formula, source, cell volume V
"NiH12C6Br2N4O2 (P21/c, Z = 2, 223 K, diffraction)", lab-measured, "615.5 Å³, or 11.40 Å³ per atom"
"Pb2Cl2CO3 (phosgenite type, P4/mbm, 32 atoms per cell)", lab-measured, "587.8 Å³, or 18.37 Å³ per atom"
"TlNd3C (cubic antiperovskite, Pm-3m, Z = 1)", lab-measured, "128.2 Å³, or 25.64 Å³ per atom"
"Ho (hcp, P63/mmc, 2 atoms per cell)", lab-measured, "62.38 Å³, or 31.19 Å³ per atom"
"CeSb (Fm-3m, Z = 4, powder, X-ray diffraction)", lab-measured, "264.6 Å³, or 33.08 Å³ per atom"
"SnH16C4I4N2O2 (P21/c, Z = 2, 296 K, diffraction)", lab-measured, "808.2 Å³, or 13.93 Å³ per atom"
"ZnLiN (C1_b, F-43m, 12 atoms per cell, ordered)", lab-measured, "116 Å³, or 9.67 Å³ per atom"
"Fe3W3C (Fd-3m, Z = 16)", lab-measured, "1363 Å³, or 12.17 Å³ per atom"